Calculated properties

At the r2SCAN+rVV10 level, KTlBeCl4 (P21/m) shows a d$_{NN}$(Be–Cl) of 2.01 angstrom, a d$_{NN}$(K–Cl) of 3.05 angstrom and a d$_{NN}$(Tl–Cl) of 3.22 angstrom.
According to DFT-r2SCAN, intermetallic SrAu (P2$_1$/m) has a volume of 29.4 Å³/atom. When it is measured, the volume is 29.10 Å³/atom (diffraction).
According to DFT-HSE06, the nickel scandium rhodium oxide NiScRhO$_5$ (P2$_1$/c) (remark: the magnetic order is undecided) has a net magnetic moment μ of 0.25 μB per atom.
According to DFT-r2SCAN, Al$_2$Se$_2$Te (I4$_1$md) has an electron effective mass of 0.43 m₀.
According to r2SCAN shifted to the HSE06 gap, the rubidium carbide Rb$_2$C$_2$ (Pnma) has an optical absorption edge at 1 μm⁻¹ (direct transitions only) of 4.98 eV, a theoretical excess of the optical onset over the energy gap of 0.11 eV, an optical absorption edge at 10 μm⁻¹ (direct transitions only) of 5.64 eV, a linear absorption coefficient (direct transitions, 589 nm) of 0.00 per μm and an ideal PCE at 0.5 μm absorber thickness (direct transitions only) of 0.0 %.
At the CHGNet 0.3.0+D3(BJ) (machine-learned potential) level, W$_3$MoS$_5$Se$_3$ (P3m1) (under uniaxial strain of +1.6% in the [11$\bar{2}$0] direction) shows a volume of 18.4 Å³/atom.
According to r2SCAN+rVV10, the thallium thulium sulfide TlTmS$_2$ (R$\bar{3}$m) (remark: without LO-TO splitting) has an ω$_{max}$(Γ) of 285 cm-1.
At the r2SCAN+rVV10 level, RbGe$_2$Br$_5$ (Cmcm) shows a m*$_h$,a of 0.21 m₀, a hole mass parallel to the c-axis of 1.3 m₀ and a hole effective mass along [010] of 6.3 m₀.
According to DFT-r2SCAN, a-La–Hf–Al–O (18.5 at.% La, 11.7 at.% Hf, 7.5 at.% Al and 62.3 at.% O) (remark: a learned potential made the glass) has an ε(0) of 20.956.
At the DFT-r2SCAN level, intermetallic SrZn$_5$ (P6/mmm) shows a Zn 3d orbital occupancy per atom of 10 and an occupied Zn 3d band centre relative to E$_F$ of -7.54 eV.
At the DFT-r2SCAN level, YAgSnS4 (Imma) shows an average partial charge on silver by Bader partitioning of 0.49 e, an average partial charge on yttrium by Bader partitioning of 2.05 e, an average partial charge on tin by Bader partitioning of 1.68 e and an average partial charge on sulfur by Bader partitioning of -1.06 e.
At the DFT-r2SCAN level, Rb2TlAsF6 (R3) shows an As 4s orbital occupancy per atom of 1.6, an occupied As 4s band center relative to the valence band maximum of -7.49 eV, an As 4p orbital occupancy per atom of 1.3, an occupied As 4p band center relative to the valence band maximum of -5.18 eV, a F 2p orbital occupancy per atom of 5.6 and an occupied F 2p band center relative to the valence band maximum of -3.54 eV.
According to r2SCAN with HSE06 band edges, a Cr$_{\mathrm{Zn}}$ center in cadmium zinc sulfide CdZn$_2$S$_3$ (Cc) (site 4a: 0.0 0.25 0.5) has a ZPL position for electron capture by a center of charge +1 of 1.66 eV, a reorganization energy for electron capture by the q = +1 defect of 0.41 eV, an average phonon energy for electron capture in charge state +1 of 32 meV, a lower-bound estimate of the Huang–Rhys parameter S for electron trapping in charge state +1 of 12.8, a classical electron capture barrier for charge state +1 of 0.94 eV and a free-to-bound emission peak (radiative electron capture, initial q = +1) of 1.25 eV.
According to DFT-r2SCAN, intermetallic SrNiIn$_3$ (I4mm) has a d$_{NN}$(Ni–In) of 2.51 angstrom and a d$_{NN}$(Sr–In) of 3.43 angstrom.
According to r2SCAN shifted to the HSE06 gap, NaBi$_3$O$_2$(PO$_4$)$_2$ (P1) has a n$_∞$ of 1.96, an optical dielectric constant of 3.84, a RI at 589 nm of 2.00, an optical birefringence (λ → ∞) of 0.048, a birefringence at 589 nm of 0.053 and a V-number of 31.
According to DFT (LDA), Ta4Se9S3 (Pm) has a density of states within about 0.4 eV of the Fermi energy of 0.224 states/eV per atom.
According to r2SCAN+U, MgMnSbO$_6$ (P$\bar{3}$1c) (remark: without LO-TO splitting) has an ω$_{max}$(Γ) of 668 cm-1.
At the DFT-r2SCAN level, the Si (111)/Hf$_2$Pd interface shows an interfacial energy γ of 0.27 J/m2.
At the DFT-r2SCAN level, La3AgSnS7 (P63, no. 173) shows an electric field gradient V$_{zz}$ at Ag of 16.3 ×10²¹ V/m², an EFG asymmetry parameter η at the Ag site of 0.00, an electric field gradient V$_{zz}$ at La of -6.62 ×10²¹ V/m², an EFG asymmetry parameter η at the La site of 0.98, a La quadrupolar coupling constant C$_Q$ (absolute value) of 33.0 MHz and a highest-frequency La NQR line of 6.33 MHz.
At the r2SCAN+rVV10 level, La$_6$Sn$_2$SbTe$_3$ (C2/m) shows a plasma frequency of 2.58 eV, a v$_F$,rms of 6.04 ×10⁵ m/s, a ρ$_{0λ}$ product of 46.0 ×10⁻¹⁶ Ω m², a lowest free-carrier plasma energy of 2.23 eV, an ω$_p$,max of 2.80 eV and a best-axis ρλ of 40.1 ×10⁻¹⁶ Ω m².
According to DFT-r2SCAN, intermetallic FeIr$_2$ (P$\bar{3}$m1) has a magnitude of the spin contribution to the iron magnetic moment in the presence of SOC of 3.06 Bohr magnetons and a magnitude of the spin contribution to the iridium magnetic moment in the presence of SOC of 0.21 Bohr magnetons.
At the r2SCAN with HSE06's shift level, a-Si–B–Zr–O–N (19.8 at.% Si, 12.8 at.% B, 4 at.% Zr, 56.4 at.% O and 7 at.% N) (remark: a learned potential made the glass) shows a theoretical optical gap E$_{opt}$ from Tauc extrapolation of 5.571 eV and a refractive index at a wavelength of 633 nm of 1.612.
At the r2SCAN+rVV10 level, amorphous Ge5Te52Se43 (remark: a learned potential made the glass) shows a c$_v$ (harmonic, 100 K) of 0.190 J/g·K, a c$_v$ (harmonic, 150 K) of 0.213 J/g·K, a c$_v$ (harmonic, 200 K) of 0.224 J/g·K, a c$_v$ (harmonic, 250 K) of 0.229 J/g·K, a c$_v$ (harmonic, 300 K) of 0.232 J/g·K and a c$_v$ (harmonic, 400 K) of 0.235 J/g·K.
According to DFT-r2SCAN, the vanadium iron boride VFeB (P$\bar{6}$2m) has a B$_0$ of 249 GPa.
According to DFT-HSE06, a Mg$_{\mathrm{Ga}}$ center in chalcopyrite InGaAs$_2$ has a (1-/0) level relative to the valence band maximum of 0.02 eV and a (1-/0) level's depth below the conduction band minimum of 0.84 eV.
According to DFT-r2SCAN, the yttrium tin sulfide Y$_2$SnS (R$\bar{3}$m) has a volume of 25.6 Å³/atom.
At the GW (G₀W₀@r2SCAN) level, CaPO$_3$F·2H$_2$O (P$\bar{1}$) shows a theoretical VBM–CBM gap of 9.06 eV.
At the DFT-r2SCAN level, Ni$_6$GeSi (P4/mmm) shows a shear modulus of 105 GPa and an elastic modulus of 273 GPa.
At the vdW-DF-C09 level, stannite Cu$_2$ZnSnSe$_4$ (remark: without LO-TO splitting) shows an ω$_{max}$(Γ) of 225 cm-1. In experiments on Cu2ZnSnSe4 (I-4), the highest zone-centre phonon is 236 cm⁻¹ (powder, Raman).
According to DFT-r2SCAN, intermetallic Sc$_2$MgRh$_2$ (Immm) has a volume of 18.1 Å³/atom.
According to HSE06+SOC, delafossite AgInO2 (R-3m) has an a-axis electrical conductivity per relaxation time σ/τ of the undoped material at 900 K of 0.00068 ×10¹⁸ per Ω m s and an intrinsic c-axis conductivity per unit relaxation time (σ$_c$/τ) at T = 900 K of 0.00081 ×10¹⁸ per Ω m s.
At the DFT-r2SCAN level, intermetallic BaPdAu (P$\bar{6}$m2) shows an elastic stiffness constant C$_{11}$ of 101 GPa, an elastic stiffness constant C$_{12}$ of 72.3 GPa, an elastic stiffness constant C$_{13}$ of 33.0 GPa, an elastic stiffness constant C$_{33}$ of 63.3 GPa and an elastic stiffness constant C$_{44}$ of 19.8 GPa.